Computed values

With r2SCAN+D4, we obtain for arsenolite (arsenic trioxide) a volume of 16.6 Å³/atom. In the lab, it shows a volume of 16.98 Å³/atom (diffraction).

With EAM (force field), we obtain for WMo (space group Pmmm) (-3% biaxial strain parallel to (100)) a volume of 15.3 Å³/atom.

Calculations on InTeCl (indium telluride chloride) (space group P21/c) with r2SCAN+rVV10 yield a volume of 31.0 Å³/atom.

Calculations on fcc iridium with SevenNet-l3i5 (machine-learned potential) yield a volume of 14.6 Å³/atom. As measured, it has a volume of 14.15 Å³/atom (diffraction).

With r²SCAN, we obtain for TaMnNi2 (space group I-4m2) a volume of 12.8 Å³/atom.

With r2SCAN+rVV10, we obtain for CaMgP2Se6 (space group Pc) a volume of 23.6 Å³/atom.

With r²SCAN, we obtain for KCo2Se2 (space group I4/mmm) a volume of 19.4 Å³/atom.

With CHGNet 0.3.0 (machine-learned potential), we obtain for Ag3Sb (space group P-3m1) a volume of 20.7 Å³/atom. In experiments on Ag3Sb (Pmm2), the volume is 18.69 Å³/atom (diffraction).

With LDA, we obtain for α-Sn (space group Fd-3m) a volume of 34.3 Å³/atom. Experiment gives it a volume of 34.19 Å³/atom (diffraction).

With BEEF-vdW, we obtain for RbNaH3 (space group Pm-3m) a volume of 19.3 Å³/atom.

With EAM (force field), we obtain for PtCu3 (space group Pmmm) (remark: doubtful: it relaxed to a cell whose proportions differ from the given one's by over 8%) a volume of 11.9 Å³/atom.

Calculations on NaCuFe2Te4 (space group Cm) with r²SCAN yield a volume of 30.2 Å³/atom.

With r²SCAN, we obtain for B-tantalum pentoxide (space group C2/c) a volume of 12.0 Å³/atom. When Ta2O5 (Pmmm) is measured, the volume is 12.73 Å³/atom (diffraction).

With r²SCAN, we obtain for hexagonal Na3Sb (space group P63/mmc) (+1% biaxial strain in the (0001) plane) a volume of 29.6 Å³/atom. In experiments on unstrained Na3Sb (P63/mmc), the volume is 29.48 Å³/atom (diffraction).

Calculations on Na2Mg(SO3)2·2H2O (space group P-1) with r2SCAN+rVV10 yield a volume of 11.1 Å³/atom.

With PBEsol, we obtain for VNb3N4 (space group P-6m2) a volume of 10.1 Å³/atom.